According to PBEsol, HgTe (space group F-43m) has a mean linear thermal expansion coefficient at 300 K of 5.622 10⁻⁶/K, a mean Grüneisen parameter at 300 K of 0.605, a heat capacity at constant pressure at 300 K of 49.14 J/(mol K) and an entropy at 298.15 K of 106.20 J/(mol K). In experiments on it, the linear thermal expansion coefficient is 4.6 10⁻⁶/K (300 K), the Grüneisen parameter is -1.2 (zincblende, low-temperature limit, from thermal expansion), the heat capacity is 54.8 J/(mol K) (coloradoite, 298 K) and the standard entropy is 27 cal/(mol K) (298 K). According to PBE, KF (space group Fm-3m) (at 5 GPa) has a mean linear thermal expansion coefficient at 300 K of 18.45 10⁻⁶/K, a mean Grüneisen parameter at 300 K of 1.325, a heat capacity at constant pressure at 300 K of 47.36 J/(mol K) and an entropy at 298.15 K of 60.42 J/(mol K). Measurements on KF (Fm-3m) at ambient pressure find a linear thermal expansion coefficient of 30 10⁻⁶/K, a Grüneisen parameter of 1.48 (expansion), a heat capacity of 49 J/(mol K) (300 K) and a standard entropy of 66.6 J/(mol K) (298 K). According to PET-OMAD-S (machine-learned potential), YCu (space group R-3m) has a mean linear thermal expansion coefficient at 300 K of 14.17 10⁻⁶/K, a mean Grüneisen parameter at 300 K of 1.533, a heat capacity at constant pressure at 300 K of 49.58 J/(mol K) and an entropy at 298.15 K of 85.40 J/(mol K). At the PBEsol level, La6AlInN2 (space group Fm-3m) shows a mean linear thermal expansion coefficient at 300 K of 7.753 10⁻⁶/K, a mean Grüneisen parameter at 300 K of 1.075, a heat capacity at constant pressure at 300 K of 242.1 J/(mol K) and an entropy at 298.15 K of 400.6 J/(mol K). At the PET-OMAD-S (machine-learned potential) level, zincblende ZnSe (at 2 gigapascals) shows a mean linear thermal expansion coefficient at 300 K of 5.853 10⁻⁶/K, a mean Grüneisen parameter at 300 K of 0.695, a heat capacity at constant pressure at 300 K of 47.28 J/(mol K) and an entropy at 298.15 K of 71.72 J/(mol K). When ZnSe (F-43m) at ambient pressure is measured, the heat capacity is 48 J/(mol K) (polycrystal, 298 K). When ZnSe (sphalerite, F-43m) at ambient pressure is measured, the linear thermal expansion coefficient is 7.2 10⁻⁶/K. When ZnSe (zincblende, F-43m) at ambient pressure is measured, the Grüneisen parameter is 0 (low-temperature limit, from thermal expansion). When ZnSe (α, F-43m) at ambient pressure is measured, the standard entropy is 71.94 J/(mol K) (298.15 K, third law, selected value, low-temperature heat capacity). At the PBEsol level, cubic YCd (space group Pm-3m) shows a mean linear thermal expansion coefficient at 300 K of 11.96 10⁻⁶/K, a mean Grüneisen parameter at 300 K of 1.389, a heat capacity at constant pressure at 300 K of 51.02 J/(mol K) and an entropy at 298.15 K of 91.98 J/(mol K). According to PBEsol, CsCl-type CaTl has a mean linear thermal expansion coefficient at 300 K of 20.34 10⁻⁶/K, a mean Grüneisen parameter at 300 K of 1.548, a heat capacity at constant pressure at 300 K of 50.78 J/(mol K) and an entropy at 298.15 K of 95.76 J/(mol K). At the LDA level, cubic Na (space group Im-3m) (at 2 gigapascals) shows a mean linear thermal expansion coefficient at 300 K of 32.20 10⁻⁶/K, a mean Grüneisen parameter at 300 K of 1.126, a heat capacity at constant pressure at 300 K of 25.38 J/(mol K) and an entropy at 298.15 K of 43.40 J/(mol K). In the lab, Na (Im-3m) at ambient pressure shows a Grüneisen parameter of 1.25 (293 K, from expansion) and a standard entropy of 51.05 J/(mol K) (298 K). In the lab, Na (bcc, Im-3m) at ambient pressure shows a linear thermal expansion coefficient of 68.93 10⁻⁶/K (273 K) and a heat capacity of 28.24 J/(mol K) (298 K). At the LDA level, rocksalt BaSe shows a mean linear thermal expansion coefficient at 300 K of 12.54 10⁻⁶/K, a mean Grüneisen parameter at 300 K of 1.410, a heat capacity at constant pressure at 300 K of 49.64 J/(mol K) and an entropy at 298.15 K of 89.38 J/(mol K). Experiment gives it a standard entropy of 90.8 J/(mol K) (B1, 298.15 K). At the PBEsol level, rock-salt KCl (space group Fm-3m) shows a mean linear thermal expansion coefficient at 300 K of 36.51 10⁻⁶/K, a mean Grüneisen parameter at 300 K of 1.566, a heat capacity at constant pressure at 300 K of 51.02 J/(mol K) and an entropy at 298.15 K of 82.34 J/(mol K). In the lab, it shows a linear thermal expansion coefficient of 36 10⁻⁶/K (293 to 333 K), a Grüneisen parameter of 1.6 (298 K, thermal expansion), a heat capacity of 51.3 J/(mol K) (298 K) and a standard entropy of 82.59 J/(mol K) (sylvite, 298 K). At the LDA level, B3 BeTe (at 4 gigapascals) shows a mean linear thermal expansion coefficient at 300 K of 5.180 10⁻⁶/K, a mean Grüneisen parameter at 300 K of 0.772, a heat capacity at constant pressure at 300 K of 39.66 J/(mol K) and an entropy at 298.15 K of 49.98 J/(mol K). Experimentally, BeTe (zinc blende, F-43m) at ambient pressure has a linear thermal expansion coefficient of 7.66 10⁻⁶/K (300 K).